Computed values

| formula | symmetry | system | lab value | functional | remark | result |
|---|---|---|---|---|---|---|
| Ga₂Se₂S | Cc | at T = 600 K | - | r²SCAN | - | κph ∥ a 1.7 W/(m K); lattice thermal conductivity along the b axis 1.5 W/(m K); κL along c 2.4 W/(m K) |
| Na₂BiNpSe₄ | P2/m | - | - | r²SCAN+rVV10 shifted to the HSE06 gap | - | computed optical absorption onset relative to Eg 0.54 eV; optical absorption edge at 10 μm⁻¹ (direct transitions only) 2.31 eV; α_direct at λ = 589 nm 0.91 per μm; maximum theoretical PV efficiency for a 0.5-micrometer-thick absorber (direct absorption only) 19.7 % |
| MgMnGa₂O₆ | R3 | (101̄7) slab, outermost layer O, subsurface Mg (out of MgGa), O and Mn and, on the other side, outermost layer O, subsurface Ga (out of MgGa), O and GaO | - | r²SCAN+U | - | averaged surface energy E_surf 1.40 J m⁻²; energy of filled surface states above the top of the valence band 1.17 eV; energy of the lowest unoccupied surface state below the CBM 0.51 eV; mean tensile surface stress τ (in-plane average) 0.9 N/m |
| CaCr2O4 | Fd-3m | - | - | r²SCAN+U | - | nearest-neighbour Cr–O distance 2.02 Å; nearest-neighbour Ca–O distance 2.17 Å |
| Sr₃YIn₄ | P4/mmm | - | - | r²SCAN | - | R(450 nm) 62 %; R(550 nm) 58 %; R(633 nm) 60 %; R(650 nm) 60 % |
| Ti₃Ir₂Sn₃ | P6̄2m | - | - | r²SCAN | - | absorption cross section per particle volume (C_abs/V) for a small sphere immersed in water, 400 to 700 nm 11 μm²/μm³; absorption cross section per particle volume (C_abs/V) for a small sphere immersed in water, 700 to 1350 nm 3.7 μm²/μm³ |
| Sc5FeZn4 | P4/mmm | - | - | r²SCAN | - | Sc 3d PDOS at EF (states/eV/Sc atom) 1.01; Fe 3d PDOS at EF (states/eV/Fe atom) 1.58; Zn 3d PDOS at EF (states/eV/Zn atom) 0.019 |
| Mg₈AgSn₂ | C2/m | - | - | r²SCAN | - | density of states at the Fermi level with spin-orbit coupling 0.32 per eV per atom |
| BaTeSe₃ | Pnma | (100) slab, outermost layer Te, subsurface 3 Se, from the bulk band edges | - | r²SCAN+rVV10 | - | surface electron affinity 3.35 eV |
| Cr₄SnSe₈ | F4̄3m | at T = 600 K | - | r²SCAN | metallic, and in good metals electrons carry most of the heat; the lattice part leaves out scattering by electrons, so may be too high | κ_lat 3.4 W/(m K); kL (no isotope scattering) 3.4 W/(m K); κL at 100 nm grain size 2.1 W/(m K); lattice contribution to the thermal diffusivity 1.9 mm²/s; isochoric heat capacity Cv 1.74 MJ/(m³ K); heat-capacity-weighted phonon–phonon linewidth in per cent of frequency 2.1 |
| Ag5Se2F2 | C2/m | - | - | r²SCAN | - | absorption cross section per particle volume (C_abs/V) for a small sphere immersed in water, 400 to 700 nm 9.0 μm²/μm³; absorption cross section per particle volume (C_abs/V) for a small sphere immersed in water, 700 to 1350 nm 14 μm²/μm³ |
| NiZr₂S₄ | Fd3̄m | - | - | r²SCAN | - | CIELAB lightness L* 60; a* (CIELAB colour) 16; CIELAB b* (+ yellow, − blue) -5; C*ab 17 |
| Ba5Re3O15Br | P63cm | - | - | r²SCAN | without LO-TO splitting | ω_max(Γ) 936 1/cm |
| AlAs (111)A on a GaAs (111)B substrate, fit 3 | - | - | the interface of GaAs with AlAs: valence band offset = 0.42 eV (in size), conduction band offset = 0.29 eV (AlAs's edge is the higher, 300 K) | r²SCAN+rVV10 with HSE06 band edges | not checked against measurements | valence band step from GaAs to AlAs -0.65 eV; conduction band step from GaAs to AlAs 0.03 eV |
| Cu₃Sc/a-HfO₂ interface | - | - | - | r²SCAN with HSE06 band edges | a learned potential made the glass; doubtful | ΦBp 4.28 eV |
| Nb₄CN | Cmmm | at the lattice parameters of Hf₄CN | - | MS1 | - | computed bandgap energy 0.00 eV |
| Zr₄CoN₂ | Cmcm | - | - | r²SCAN | - | elastic shear modulus 112 GPa; tensile modulus 277 GPa; Poisson coefficient 0.24; theoretical density 7.14 g/cm³; incompressibility K 178 GPa; universal elastic anisotropy (AU) 0.05 |
| Bi₃AsS₆ | P2₁/m | - | - | HSE06+SOC | - | σ/τ (undoped, best-conducting axis, 600 K) 0.0027 ×10¹⁸ per Ω m s; σ/τ (undoped, best-conducting axis, 900 K) 0.088 ×10¹⁸ per Ω m s; undoped electrical conductivity over relaxation time along the second principal axis at 600 K 0.00048 ×10¹⁸ per Ω m s; undoped electrical conductivity over relaxation time along the second principal axis at 900 K 0.014 ×10¹⁸ per Ω m s; undoped conductivity-to-relaxation-time ratio in the third most conductive principal direction at 600 K 0.00030 ×10¹⁸ per Ω m s; undoped conductivity-to-relaxation-time ratio in the third most conductive principal direction at 900 K 0.0082 ×10¹⁸ per Ω m s |
| SnSb₂Te₃ | P3̄m1 | - | - | r²SCAN+rVV10 | - | ⟨q_Bader⟩(Sn) 0.70 e; ⟨q_Bader⟩(Sb) 0.33 e; ⟨q_Bader⟩(Te) -0.46 e |
| Rb₄Na₃LiCa₈I₂₄ | Cm | - | - | r²SCAN+rVV10 | - | mean atomic volume 42.7 Å³/atom |
| InGaF₆ | R3̄ | neutral F vacancy, F-rich growth conditions | - | r²SCAN | - | formation energy without structural relaxation 5.65 eV; change in net magnetic moment 1 μB |
| Y₃Rh₈Sn | R3m | - | - | r²SCAN | - | mean atomic volume 17.3 Å³/atom |
| CuGa₂PS₂ | I4̄m2 | - | - | GGA-PBEsol | - | enthalpy of formation -0.53 eV atom⁻¹ |
| gamma-trisilicon tetranitride | Fd3̄m | ε_[110] = -0.8%, uniaxial | unstrained Si3N4 (P63/m): volume = 10.39 Å³/atom (200 K, diffraction) | GFN1-xTB (tight binding) | - | mean atomic volume 9.0 Å³/atom |
| Be₂Ge₂AsP₃ | C2 | at T = 600 K | - | r²SCAN | - | κph ∥ a 24 W/(m K); lattice thermal conductivity along the b axis 22 W/(m K); κL along c 23 W/(m K) |
| Ni₃SnN | Pm3̄m | ε_biax = +1.5% in the (111) plane | - | HSE | - | computed bandgap energy 0.00 eV |
| Y₃PtGa₅ | P6̄2m | - | - | r²SCAN | - | elastic constant C11 165 GPa; elastic constant C12 50.8 GPa; elastic constant C13 63.6 GPa; elastic constant C33 180 GPa; elastic constant C44 85.9 GPa |
| Cu₂AuSi | Pnma | - | - | r²SCAN | - | enthalpy of formation 0.00 eV atom⁻¹ |
| NH4Br | P-43m | - | - | r²SCAN+rVV10 | - | computed bandgap energy 4.80 eV |
| Ca₃Ag₇Zn₄ | C2/m | - | - | r²SCAN | - | elastic constant C46 -4.3 GPa |
| CaZrGeO₅ | P1̄ | substitutional N on the O site, Wyckoff 2i, at 0.31 0.89 0.63 in direct coordinates | - | DD-RSH-CAM | further charges may be stable | acceptor level (0/−1) above Ev 3.60 eV; acceptor level (0/−1) below Ec 3.72 eV |
| Hg₃ZnSe₄ | I4̄2m | - | - | r²SCAN+rVV10+SOC | - | enthalpy of formation -0.39 eV atom⁻¹ |